Y4Se3SCl4 (Fmm2), +1.5% shear strain between [100] and [001]
functional: PET-MAD-S 1.6+D3(BJ) (machine-learned potential)
lowest optical phonon at the zone centre (negative if imaginary): 61.84 cm⁻¹

hexagonal ScZnIn (P63mc), (11-20) facet, slab thickness = 6.7 Å
functional: r2SCAN
surface energy: 1.37 J/m²

Tl6IBr5 (C2/m)
functional: r²SCAN+rVV10
band centre from the valence band top (filled shells, Br 4p): -2.10 eV

triclinic C20H10N2 (P-1), under 6 GPa
functional: LDA
volume: 7.7 Å³ per atom
measured: C20H10N2 (P-1) at ambient pressure: volume = 10.24 Å³/atom (100 K, diffraction)

RhSbSe (Pmn21)
functional: r2SCAN
plasma frequency: 0.89 eV
rms Fermi velocity: 3.16 ×10⁵ m/s
resistivity times mean free path: 201 ×10⁻¹⁶ Ω m²
lowest plasma frequency: 0.75 eV
highest plasma frequency: 0.99 eV
resistivity times mean free path along best axis: 162 ×10⁻¹⁶ Ω m²

V3S2 (I4/mmm), at 3 GPa
functional: HSE06+D3(BJ)
volume: 12.5 Å³ per atom

Rh3PtGe2 (Pmc21)
functional: r2SCAN
bulk modulus: 217 GPa

tetragonal Ga4NPAs2 (P-42m)
functional: mBEEF
energy of formation: -0.28 eV per atom